In experiments on Ca2Nb2O7 (P21), the standard entropy is 212.4 J/(mol K) (298.15 K, relaxation calorimetry). According to r²SCAN, calcium pyroniobate (Ca2Nb2O7) (space group P2_1) has a lattice vibrational entropy at 50 K of 10 J/(mol K), a lattice vibrational entropy at 100 K of 47 J/(mol K), a lattice vibrational entropy at 200 K of 138 J/(mol K), a lattice vibrational entropy at 298 K of 213 J/(mol K), a lattice vibrational entropy at 600 K of 380 J/(mol K) and a lattice vibrational entropy at 1000 K of 513 J/(mol K).